First-principles data

Calculations on cubic intermetallic TaNbMo<sub>2</sub> (Fm-3m) with PET-OMat-S (machine-learned potential) yield a minimum optical phonon frequency ω<sub>min</sub> at the Γ point (imaginary modes negative) of 178.1 cm^-1. Calculations on rhombohedral Li<sub>4</sub>SrSi<sub>2</sub> (lithium strontium silicide) (R-3m) with DFT (r2SCAN) yield a volume of 20 Å³ per atom. With LDA (VWN), we obtain for purple plague (AuAl<sub>2</sub>) (Fm-3m) a DOS within ~0.2 eV of E<sub>F</sub> of 0.307 states/eV per atom and an average electron speed at the Fermi level of 10.90 10⁵ m/s. Calculations on LiInBr2 (I4/mcm) with hybrid DFT (HSE06) yield a calculated smallest direct band-gap energy E<sub>g</sub>,dir of 1.21 eV. With r²SCAN+rVV10, we obtain for Ba2AuN (Pbcm) a volume of 26 Å³ per atom. With PBEsol with the coupling to phonons, we obtain for PdAu2 (I4/mmm) a linear specific heat coefficient of 3.20 mJ/(mol K²). Calculations on B1 potassium fluoride with DFT-PBEsol yield an isotropic shear modulus μ (Hill approximation) of 18.39 GPa, a Young's modulus (Voigt–Reuss–Hill average) of 46.82 GPa, a c<sub>11</sub> of 72.72 GPa, a c<sub>12</sub> of 15.15 GPa and a c<sub>44</sub> of 13.52 GPa. In the lab, it shows a shear modulus of 16.41 GPa (rock salt, 300 K, Hill average of single-crystal constants, ultrasonic pulse), a Young's modulus of 41 GPa, a C11 of 64.9 GPa (cubic, single crystal, 295 K), a C12 of 15.2 GPa (single crystal, 300 K) and a C44 of 12.5 GPa (single crystal, 300 K). With DFT (r2SCAN), we obtain for orthorhombic Li<sub>2</sub>PO<sub>2</sub>N (Aem2) a formation energy of -2.0 eV atom⁻¹. Calculations on Zr3Co (Cmcm) (no spin) with DFT (r2SCAN) yield a density of 6.97 g/cc, an energy of cohesion of 5.58 eV atom⁻¹ and an electronic DOS g(E<sub>F</sub>) of 1.27 per eV per atom. Measurements on Zr3Co (PuBr3 (BRe3) type, Cmcm) find a density of 7.07 g/cm³. Calculations on Fe2OsSi (F-43m) with DFT (r2SCAN) yield a magnetic moment of 1.3 μB per atom. With G0W0 from r²SCAN, we obtain for tetragonal Rb<sub>5</sub>LiO<sub>2</sub>S (P4/mmm) a calculated direct–fundamental quasiparticle gap difference (G₀W₀, electron–hole interaction neglected) of 0.00 eV. Calculations on tetragonal intermetallic Mn<sub>3</sub>ZnGa (I4mm) with DFT (r2SCAN) (remark: the magnetic order is undecided) yield a magnetic moment of 0.9 μB per atom. With DFT (r2SCAN), we obtain for tetragonal CrZr<sub>2</sub>NbN<sub>4</sub> (chromium zirconium niobium nitride) (P4/mmm) a formation energy of -1.4 eV atom⁻¹. Calculations on Y3Mg2N4Cl (P3m1) with DFT (r2SCAN) yield a density of 4.53 g/cc, an energy relative to competing phases of 21 meV atom⁻¹ and an energy of cohesion of 5.33 eV atom⁻¹. With vdW-DF-cx, we obtain for orthorhombic intermetallic KBi (Pmma) a volume of 34 Å³ per atom. With DFT (r2SCAN), we obtain for monoclinic K<sub>3</sub>Cl<sub>7</sub> (potassium chloride) (C2/m) a volume of 32 Å³ per atom. Calculations on CoSi2 on Si, type B, 1/3 B in plane 1, doped to 2 × 10²⁰ cm⁻³ with DFT-PBEsol yield an interface separation work (W<sub>sep</sub>) of 3.05 J/m² and a depth of the Fermi level in the slab's own bands of 0.017 eV. With PBEsol+D3(BJ), we obtain for K2S (Fm-3m) (at 1.5 GPa) a volume of 29 Å³ per atom. As measured, K2S (Fm-3m) at ambient pressure has a volume of 33.65 Å³/atom (diffraction). Calculations on monoclinic intermetallic V<sub>6</sub>GaAl<sub>5</sub> (C2/m) with DFT-PBEsol yield a DOS within ~0.4 eV of E<sub>F</sub> of 0.697 states/eV per atom. Calculations on hexagonal BaIn<sub>2</sub>P<sub>2</sub> (barium indium phosphide) (P6<sub>3</sub>/mmc) with DFT-PBE yield a calculated energy gap of 0.0 eV. Calculations on orthorhombic NaScO<sub>2</sub> (sodium scandium oxide) (Fddd) with DFT (r2SCAN) yield a magnetic moment of 0.0 μB per atom. With DFT (r2SCAN), we obtain for LiCoGe (Pnma) a magnetic moment of 0.0 μB per atom. With r²SCAN+rVV10, we obtain for chalcopyrite silver aluminum diselenide a m<sub>p</sub>* (large electron polaron) of 0.173 mₑ, a Fröhlich α<sub>e</sub> of 0.37, a binding energy of the large electron polaron of 12.3 meV and a mean longitudinal optical phonon energy ħω_LO of 33 meV. Calculations on the (100) face of tetragonal NdRhGe<sub>3</sub> (neodymium rhodium germanide) (I4mm) with learned potential, on a structure that it relaxed and DFT didn't yield a ΔE<sub>ads</sub> of H* (MLFF energy, MLFF-optimised geometry) of -0.08 eV, an E<sub>ads</sub>(CH<sub>3</sub>) from MLIP relaxation of 0.64 eV and a difference in adsorption energies (H minus CH<sub>3</sub>) from geometry optimisation with a machine-learned force field of -0.72 eV.